At the MACE-MPA-0 (machine-learned potential) level, Pt2NiPdGe2Si2 in Pm, no. 6 (2 + 2 superlattice) shows a mean atomic volume of 15 A^3/atom.
At the r2SCAN meta-GGA level, LaScO3 in P3m1, no. 156 shows a mean atomic volume of 14 A^3/atom. When LaScO3 (Pnma) is measured, the volume is 13.31 Å³/atom (diffraction).
At the r²SCAN+rVV10 level, LuInS2 in R-3m, no. 166 shows a mean atomic volume of 24 A^3/atom.
At the r2SCAN meta-GGA level, NiPt in R-3m, no. 166 shows a mean atomic volume of 13 A^3/atom.
According to r2SCAN meta-GGA, Sr2GdInTe4 in I4/mmm, no. 139 has a mean atomic volume of 36 A^3/atom.
At the r2SCAN meta-GGA level, FeNi3H in Pm-3m shows a mean atomic volume of 9 A^3/atom.
At the PET-OMAD-S (machine-learned potential) level, Hf2CN in P4/mmm shows a mean atomic volume of 12 A^3/atom.
According to r²SCAN+U, CuCoMn2O6 in P1, no. 1 has a mean atomic volume of 10 A^3/atom.